Benchmark for delafossite CuGaO2 (R-3m)

Volume. Calculations give 11.18 Å³/atom with vdW-DF-cx, 10.98 Å³/atom with hybrid DFT (HSE06), 10.66 Å³/atom with DFT (LDA), 11.15 Å³/atom with optB86b-vdW, 10.97 Å³/atom with AM05, 10.81 Å³/atom with HISS, 10.82 Å³/atom with PBEsol+D3, 10.9 Å³/atom with PET-MAD-S 1.6 (machine-learned potential), 10.92 Å³/atom with r²SCAN+U, 10.98 Å³/atom with PBE0, 10.89 Å³/atom with r²SCAN+SOC, 10.94 Å³/atom with DFT-PBEsol, 11.33 Å³/atom with B3LYP and 11.37 Å³/atom with DFT-PBE. In the lab it is 11.32 Å³/atom (diffraction).

Density. Calculations give 6.43 g/cm³ with HSEsol, 6.25 g/cm³ with hybrid DFT (HSE06), 6.3 g/cm³ with DFT (r2SCAN), 6.41 g/cm³ with HSE06+D3, 6.28 g/cm³ with r²SCAN+U, 6.271 g/cm³ with DFT-PBEsol, 6.36 g/cm³ with r²SCAN+rVV10, 6.36 g/cm³ with r²SCAN+D4, 6.03 g/cm³ with DFT-PBE, 6.34 g/cm³ with r²SCANh and 6.34 g/cm³ with r²SCAN+U+rVV10. Measurements give 6.034 g/cm³ (X-ray).

Bulk modulus. Calculations give 166.9 GPa with DFT-PBEsol, 172 GPa with r²SCAN+U, 179 GPa with r²SCAN+rVV10, 170 GPa with hybrid DFT (HSE06), 179 GPa with r²SCAN+D4, 176 GPa with r²SCAN+U+rVV10, 195.2 GPa with DFT (LDA), 162.2 GPa with AM05, 175 GPa with DFT (r2SCAN), 132.4 GPa with BLYP, 168.4 GPa with PET-MAD-S 1.6 (machine-learned potential) and 162.3 GPa with PET-OMAD-S (machine-learned potential). Measurements give 202 GPa (delafossite, powder).

Band gap. Calculations give 2.13 eV with GW (G0W0@PBE), 2.15 eV with GW (G0W0@PBEsol), 2.82 eV with HSE12s, 1.83 eV with TASK, 1.34 eV with mBJ, 0.76 eV with DFT-PBE, 1.63 eV with r²SCAN+U+rVV10, 1.20 eV with mBEEF, 2.56 eV with HSE06+D3, 2.60 eV with RS-DDH, 1.11 eV with vdW-DF2, 0.97 eV with DFT (LDA), 2.88 eV with B3LYP+D3(BJ) and 3.15 eV with PBE0. In the lab it is 2.55 eV (powder, optical absorption).

Lattice constant c. Calculations give 17.13 Å with PBE0, 17.12 Å with r²SCAN+D4, 17.15 Å with DFT (r2SCAN), 16.92 Å with DFT (LDA), 17.05 Å with r²SCAN0, 17.43 Å with BLYP, 17.14 Å with DFT-PBEsol, 17.07 Å with HSE06+D3, 17.39 Å with rVV10, 17.14 Å with hybrid DFT (HSE06), 17.31 Å with DFT-PBE, 16.99 Å with HSEsol, 17.26 Å with PBE+D3 and 17.32 Å with revPBE+D3. In the lab it is 17.171 Å (delafossite).

Highest zone-center phonon (calculated without LO-TO splitting). Calculations give 732.4 cm⁻¹ with r²SCAN+D3(BJ)-ATM, 690 cm⁻¹ with rev-vdW-DF2, 660 cm⁻¹ with revPBE, 696 cm⁻¹ with PET-OMAD, harmonic, on a structure that the potential relaxed and DFT didn't, 729 cm⁻¹ with hybrid DFT (HSE06), 705.2 cm⁻¹ with DFT-PBEsol, 734 cm⁻¹ with r²SCAN+D4, 696 cm⁻¹ with PBE+D3, 732.3 cm⁻¹ with DFT (LDA), 693 cm⁻¹ with vdW-DF3-opt2, 676 cm⁻¹ with DFT-PBE, 758 cm⁻¹ with r²SCAN0, 726 cm⁻¹ with DFT (r2SCAN) and 732 cm⁻¹ with PBE0. Experiment gives 729 cm⁻¹ (rhombohedral delafossite, Raman spectroscopy).

Lattice constant a. Calculations give 3.034 Å with rVV10, 2.971 Å with MS2, 2.98 Å with PBE0, 2.936 Å with DFT (LDA), 2.954 Å with r²SCAN+rVV10, 2.951 Å with r²SCAN0, 2.966 Å with DFT (r2SCAN), 3.061 Å with BLYP, 2.978 Å with AM05, 2.974 Å with DFT-PBEsol, 3.05 Å with RPBE, 2.98 Å with hybrid DFT (HSE06), 3.017 Å with DFT-PBE and 3.092 Å with vdW-DF2. Experiment gives 2.98 Å (delafossite), 2.977 Å (delafossite) and 2.97 Å (3-layer polytype, powder).

Entropy at 300 K. Calculations give 80.52 J/(K mol CuGaO2) with DFT (r2SCAN), 83.2 J/(K mol CuGaO2) with DFT-PBEsol and 85.8 J/(K mol CuGaO2) with PET-OMAD-S (machine-learned potential). Experiment gives 83.3 J/(mol K) (standard entropy, 298 K).